[DFT (r2SCAN)] GaAl4P5 (Imm2): mean vibrational wavenumber of the Ga sublattice = 176 cm⁻¹, mean vibrational wavenumber of the Al sublattice = 312 cm⁻¹, mean vibrational wavenumber of the P sublattice = 309 cm⁻¹
[hybrid DFT (HSE06)] SrSnTeO6 (P312), Sr-site vacancy: E(-2/+1) - E_VBM = 1.49 eV, E_CBM - E(-2/+1) = 3.11 eV
[DFT (r2SCAN)] Sr2WN3 (P-1): mean vibrational wavenumber of the Sr sublattice = 129 cm⁻¹, mean vibrational wavenumber of the W sublattice = 185 cm⁻¹, mean vibrational wavenumber of the N sublattice = 458 cm⁻¹
[DFT (r2SCAN)] YZnIn6 (P4/mmm): spectral width of the hyperbolic regime = 0.00 eV, avg. Im ε_inter for λ from 800 to 2500 nm = 75
[DFT (r2SCAN)] SrZn2AlGe (Imm2): nearest-neighbour bond length d(Zn–Ge) = 2.55 Å, closest Zn–Zn contact distance = 2.55 Å, nearest-neighbour bond length d(Zn–Al) = 2.59 Å, nearest-neighbour bond length d(Sr–Ge) = 3.24 Å
[DFT (r2SCAN)] Ca5InAl2 (I4/mcm): elastic stiffness constant C11 = 48.0 GPa, elastic stiffness constant C12 = 24.5 GPa, elastic stiffness constant C13 = 22.0 GPa, elastic stiffness constant C33 = 40.8 GPa, elastic stiffness constant C44 = 23.8 GPa, elastic stiffness constant C66 = 30.3 GPa
[DFT (r2SCAN)] GdNbSiN4 (Pna21): mass density = 5.48 g cm⁻³, E_compound − E_competing phases = 95 meV per atom, cohesive energy of the solid = 6.23 eV per atom
[DFT (r2SCAN)] GaB (P-3), no spin: mass density = 5.38 g cm⁻³, cohesive energy of the solid = 4.21 eV per atom, density of states at the Fermi level = 0.23 per eV per atom
[r2SCAN + SOC] Hf3Ir5B2 (P4/mbm), free holes (remark: The undoped crystal's own electrons and holes change the coefficient by 10 μV/K or more up to 10²¹ per cm³ at 300 K, up to 10²¹ at 600 K and up to 10²¹ at 900 K, and the second set's often at heavier doping and lower temperature too. Those values, of which some even have their sign reversed, hang on the overlap, and on giving electrons and holes the same relaxation time. r2SCAN can close a real gap. HSE06 gives these bands no gap): maximum S²σ/τ at 300 K = 3.2e-05 ×10¹⁰ W/(m K² s)
[r2SCAN+U] BaAu2O4 (I41/a): lattice thermal conductivity along the a axis at 300 K from the Boltzmann transport equation with r2SCAN+U = 10.74 W/(m K), r2SCAN+U phonon thermal conductivity in the b direction at 300 K from the Boltzmann transport equation = 10.74 W/(m K), κph ∥ c (300 K, BTE, r2SCAN with Hubbard U) = 13.17 W/(m K), largest principal value of the r2SCAN+U BTE lattice thermal conductivity tensor at 300 K = 13.17 W/(m K), phonon mean free path at 50% cumulative lattice thermal conductivity at 300 K (BTE, r2SCAN+U) = 82.6 nm, κl,avg (300 K, isotopically pure, BTE, r²SCAN+U) = 11.58 W/(m K)
[r2SCAN-L] MnGaGe (P4/nmm): net magnetic moment μ = 0.73 μB per atom; vs measured: net moment = 0.553 μB/atom (at 4.2 K, from the saturation magnetisation)
[DFT (r2SCAN)] ErMgPd (P-62m): mass density = 7.86 g cm⁻³, E_compound − E_competing phases = -16 meV per atom, density of states at the Fermi level = 0.73 per eV per atom
[hybrid DFT (HSE06)] ZnSe2O5 (Pbcn): calculated smallest valence-to-conduction band separation at the same k-point = 4.41 eV, calculated electronic band gap Eg with SOC included = 4.40 eV
[r2SCAN+rVV10] Sc3Sb2Te (Immm): real part of the dielectric constant at a wavelength of 633 nm = 8.4, imaginary part of the dielectric constant at a wavelength of 633 nm = 10
[DFT (r2SCAN)] V5S6 (P6322): mean atomic volume = 15.6 Å^3/atom
[DFT (r2SCAN)] AgGaCl3Br (P1), -2% uniaxial strain parallel to [100] (remark: without LO-TO splitting): highest-frequency Γ mode without LO–TO splitting = 360 cm⁻¹
[DFT (r2SCAN)] MgRhCuIn (F-43m): real part of the dielectric constant at a wavelength of 633 nm = -5.0, imaginary part of the dielectric constant at a wavelength of 633 nm = 8.3
[RPA+ on HSE06's orbitals] ZnTe, N hopping between interstitial positions, q = -1 (remark: The final single points moved r2SCAN's barrier by +0.13 eV, so it depends on the k-points, or on which electronic state a run finds; this method missed its lab check): 3D migration barrier = 0.81 eV
[r2SCAN+rVV10] boron subarsenide (10-11) (R-3m)/CdZnTe2(112) (P-4m2) [zincblende (110)]: interface separation energy = 1.22 J m-2, d_min (film–substrate) = 2.19 Å, interfacial dipole = 1.29 eV
[r2SCAN + SOC] rocksalt ScN, free holes (remark: The undoped crystal's own electrons and holes change the coefficient by 10 μV/K or more up to 10¹⁹ per cm³ at 600 K and up to 10²⁰ at 900 K, and the second set's often at heavier doping and lower temperature too. Those values, of which some even have their sign reversed, hang on the gap, and on giving electrons and holes the same relaxation time. r2SCAN usually makes a gap too narrow. HSE06 gives these bands a gap of 0.91 eV): maximum S²σ/τ at 300 K = 9.5 ×10¹⁰ W/(m K² s), maximum S²σ/τ at 600 K = 27 ×10¹⁰ W/(m K² s), maximum S²σ/τ at 900 K = 49 ×10¹⁰ W/(m K² s)
[DFT (r2SCAN)] cupromolybdite (Cu3Mo2O9): Pugh's ductility index (B/G) = 1.91, vl = 4.60 km/s, shear-wave speed cs = 2.56 km/s, mean sound velocity vm = 2.85 km/s, T_Debye = 353 K, κL,min = 0.94 W/(m K)
[r2SCAN+U] Ni5ZrO4(BO3)2 (Pmc21): E_hull = 51 meV per atom, mass density = 5.27 g cm⁻³
[hybrid DFT (HSE06)] Rh3Ag2Sb (P-3m1), +2.4% biaxial strain in the (0001) plane: mean atomic volume = 16.2 Å^3/atom
[PBEsol+SOC] FeRhPt (I4mm) (remark: not the ground state): net magnetic moment μ = 0.97 μB per atom